First-principles data

| Crystal | Symmetry | Case | Method | Remark | Result | expt. |
|---|---|---|---|---|---|---|
| NaW2O6 | Fm-3m | - | DFT-r2SCAN | - | minimum principal-axis plasma energy ħω_p,min 4.61 eV; integrated solar absorptance A_sol of an optically flat surface 41 %; −ε_1/ε_2 at 633 nm 1.70; reflectance (633 nm) 59 %; luminous transmittance in daylight (10 nm film) 97 %; difference in reflectivity between polarization directions at a wavelength of 633 nm 0 points | - |
| Mg₂Al₂Se₅ | P3̄m1 | - | a calculation of effective masses (r2SCAN on HSE06's structure, without spin-orbit coupling) | - | minimum eigenvalue of the hole effective-mass tensor 1.23 m₀; splitting between the top two valence bands at the VBM 0.00 eV; smallest vertical gap to the next band up among states near the conduction band edge 0.22 eV; minimum VB1–VB2 splitting over states near the VBM 0.00 eV | - |
| layered LiCoO₂ | - | (0001)-plane biaxial strain: +0.75% | DFT-PBEsol | without LO-TO splitting | highest Γ-point phonon frequency 581 cm^-1 | unstrained LiCoO2 (rhombohedral layered, R-3m): highest zone-centre phonon = 595 cm⁻¹ (Raman spectroscopy) |
| Li₅Ca₃MnN₆ | P31m | - | DFT-r2SCAN | - | heat of formation -0.76 eV per atom | - |
| Pd₄ZnAl₃ | Im3̄m | - | DFT-PBEsol | - | magnetization M 0.00 Bohr magnetons per atom | - |
| LiTaF₆ | R3̄ | - | DFT-PBEsol | without LO-TO splitting | highest Γ-point phonon frequency 702 cm^-1 | - |
| Si2Te | Cmcm | - | rev-vdW-DF2 | - | IP of the freestanding monolayer 4.18 eV; ΔE_vac across an isolated layer 0.00 eV; theoretical bulk-to-monolayer band-gap widening 0.00 eV; net magnetic moment per unit area of a freestanding monolayer 0 μB per nm² | - |
| Ca₂AuSi | C2/m | - | DFT-r2SCAN | - | density ρ 5.11 g/cm3; atomisation energy per atom 3.75 eV per atom; total density of states (TDOS) at E_F 0.312 per eV per atom | - |